Computed values

[r²SCAN] HfSnAs₂ (P6̄m2): unscreened plasma energy of the conduction electrons = 2.64 eV, smallest principal Drude plasma energy ħω_p = 1.04 eV, lowest-energy plasmon = 17.31 eV, total solar absorptance of an opaque surface = 48 %, visible light transmittance of a 10 nm film = 18 %, width of the energy range where the principal components of Re ε differ in sign = 0.18 eV
[r²SCAN] In₈Sn₃ (C2/m): unscreened plasma energy of the conduction electrons = 8.64 eV, smallest principal Drude plasma energy ħω_p = 8.51 eV, lowest-energy plasmon = 11.62 eV, localized surface plasmon resonance quality factor −ε_1/ε_2 at 633 nm = 1.6, total solar absorptance of an opaque surface = 13 %, visible light transmittance of a 10 nm film = 12 %
[r²SCAN] Zr₃NiIr₂InGa₂ (Amm2): unscreened plasma energy of the conduction electrons = 2.67 eV, smallest principal Drude plasma energy ħω_p = 1.14 eV, lowest-energy plasmon = 15.59 eV, total solar absorptance of an opaque surface = 45 %, visible light transmittance of a 10 nm film = 20 %, width of the energy range where the principal components of Re ε differ in sign = 0.13 eV
[r²SCAN] Pt3In2Ga2 (C2/m): unscreened plasma energy of the conduction electrons = 6.28 eV, smallest principal Drude plasma energy ħω_p = 4.42 eV, lowest-energy plasmon = 13.77 eV, localized surface plasmon resonance quality factor −ε_1/ε_2 at 633 nm = 0.72, total solar absorptance of an opaque surface = 35 %
[r²SCAN] Ta₄InC₃ (P6₃/mmc): unscreened plasma energy of the conduction electrons = 3.41 eV, smallest principal Drude plasma energy ħω_p = 2.36 eV, lowest-energy plasmon = 21.56 eV, total solar absorptance of an opaque surface = 45 %, visible light transmittance of a 10 nm film = 13 %, width of the energy range where the principal components of Re ε differ in sign = 0.00 eV
[r²SCAN] europium hexaboride (Pm3̄m): unscreened plasma energy of the conduction electrons = 1.83 eV, lowest-energy plasmon = 17.92 eV, total solar absorptance of an opaque surface = 70 %, visible light transmittance of a 10 nm film = 70 %, mean imaginary dielectric constant ε₂ due to interband transitions at wavelengths of 800 to 2500 nm = 12; vs experiment: plasma energy = 0.409 eV (single crystal, 20 K, sum rule on the measured Drude optical conductivity)
[r²SCAN] Nb₁₂Sn₃Bi (Pmmm): unscreened plasma energy of the conduction electrons = 2.86 eV, smallest principal Drude plasma energy ħω_p = 2.80 eV, lowest-energy plasmon = 19.16 eV, total solar absorptance of an opaque surface = 40 %, visible light transmittance of a 10 nm film = 18 %, width of the energy range where the principal components of Re ε differ in sign = 0.00 eV
[r²SCAN] Ca₆Ir₂Ag (Immm): unscreened plasma energy of the conduction electrons = 2.30 eV, smallest principal Drude plasma energy ħω_p = 2.17 eV, lowest-energy plasmon = 10.11 eV, localized surface plasmon resonance quality factor −ε_1/ε_2 at 633 nm = 0.39, total solar absorptance of an opaque surface = 43 %, visible light transmittance of a 10 nm film = 38 %
[r²SCAN] MgZrZn₂ (P4/mmm): unscreened plasma energy of the conduction electrons = 5.07 eV, smallest principal Drude plasma energy ħω_p = 4.70 eV, lowest-energy plasmon = 14.24 eV, total solar absorptance of an opaque surface = 41 %, visible light transmittance of a 10 nm film = 26 %, width of the energy range where the principal components of Re ε differ in sign = 0.00 eV
[r²SCAN] tantalum mononitride (P6̄2m): unscreened plasma energy of the conduction electrons = 3.24 eV, lowest-energy plasmon = 0.66 eV, interband absorption onset energy = 1.02 eV, transparency window width above the plasmon energy = 0.35 eV, total solar absorptance of an opaque surface = 54 %, visible light transmittance of a 10 nm film = 31 %
[r²SCAN] HfNbV₄ (F4̄3m): unscreened plasma energy of the conduction electrons = 3.22 eV, lowest-energy plasmon = 9.88 eV, total solar absorptance of an opaque surface = 36 %, visible light transmittance of a 10 nm film = 11 %, mean imaginary dielectric constant ε₂ due to interband transitions at wavelengths of 800 to 2500 nm = 49
[r²SCAN] ZrFeSi₂ (Pnma): unscreened plasma energy of the conduction electrons = 1.88 eV, smallest principal Drude plasma energy ħω_p = 0.97 eV, lowest-energy plasmon = 19.76 eV, total solar absorptance of an opaque surface = 47 %, visible light transmittance of a 10 nm film = 17 %, width of the energy range where the principal components of Re ε differ in sign = 0.00 eV
[r²SCAN] CsCl-type PdIn: unscreened plasma energy of the conduction electrons = 8.00 eV, lowest-energy plasmon = 11.58 eV, localized surface plasmon resonance quality factor −ε_1/ε_2 at 633 nm = 0.58, total solar absorptance of an opaque surface = 30 %, visible light transmittance of a 10 nm film = 45 %, mean imaginary dielectric constant ε₂ due to interband transitions at wavelengths of 800 to 2500 nm = 1.7
[r²SCAN] Zr3IrPdAuZn3 (P-6): unscreened plasma energy of the conduction electrons = 3.21 eV, smallest principal Drude plasma energy ħω_p = 2.39 eV, lowest-energy plasmon = 13.55 eV, total solar absorptance of an opaque surface = 42 %, visible light transmittance of a 10 nm film = 18 %, width of the energy range where the principal components of Re ε differ in sign = 0.00 eV
[r²SCAN] half-Heusler NbCoSb (F4̄3m): unscreened plasma energy of the conduction electrons = 3.02 eV, lowest-energy plasmon = 18.81 eV, total solar absorptance of an opaque surface = 53 %, visible light transmittance of a 10 nm film = 12 %, mean imaginary dielectric constant ε₂ due to interband transitions at wavelengths of 800 to 2500 nm = 6.9
[r²SCAN] Sc₄IrZn₂Al (R3̄m): unscreened plasma energy of the conduction electrons = 3.09 eV, smallest principal Drude plasma energy ħω_p = 2.94 eV, lowest-energy plasmon = 13.62 eV, total solar absorptance of an opaque surface = 46 %, visible light transmittance of a 10 nm film = 26 %, width of the energy range where the principal components of Re ε differ in sign = 0.00 eV